Al3NPAs (space group Imm2), -0.5% uniaxial strain along [010] by LAK → average volume per atom 17.4 Å³ per atom
Ni2Si3 (space group P-4c2) by MACE-MPA-0 (machine-learned potential) → average volume per atom 12.6 Å³ per atom
intermetallic La2IrAgIn (space group P2_1/m) by DFT (r2SCAN) → average volume per atom 26.4 Å³ per atom
BeSiB2As4 (space group I-4) by hybrid DFT (HSE06) → average volume per atom 16.1 Å³ per atom
manganese iron cobalt oxide Mn2FeCoO4 (space group I-4) by DFT (PBEsol) (remark: not the ground state) → average volume per atom 11.6 Å³ per atom
TlRa2SbO6 (space group Fm-3m) by DFT (r2SCAN) → average volume per atom 15.4 Å³ per atom
intermetallic Sc3Cu4Ga2 (space group P-3m1) by DFT (r2SCAN) → average volume per atom 15.3 Å³ per atom
zirconium nitride Zr4N3 (space group R-3m) by PET-MAD-S 1.6 (machine-learned potential) → average volume per atom 14.2 Å³ per atom
C5H12F5N2P (space group Cc) by r2SCAN+rVV10 → average volume per atom 8.3 Å³ per atom [measured: volume 9.04 Å³/atom (173 K, diffraction)]
NF3 (space group F23) by r2SCAN+rVV10 → average volume per atom 22.0 Å³ per atom
Fe3As (space group Pm-3m) by DFT (PBEsol) → average volume per atom 11.6 Å³ per atom
SrCaSb2O4Cl2 (space group Amm2) by hybrid DFT (HSE06) → average volume per atom 18.2 Å³ per atom
NiIn2 (space group Fm-3m) by DFT (r2SCAN) → average volume per atom 19.5 Å³ per atom
C4H5LiO2 (space group C2/c) by r2SCAN+rVV10 → average volume per atom 9.1 Å³ per atom [measured: volume 9.87 Å³/atom (294 K, diffraction)]
PbGeTe2 (space group R-3m) by r2SCAN+rVV10 → average volume per atom 30.1 Å³ per atom
V2Zr3S3Se7 (space group P3m1) by r2SCAN+D3(BJ) → average volume per atom 22.4 Å³ per atom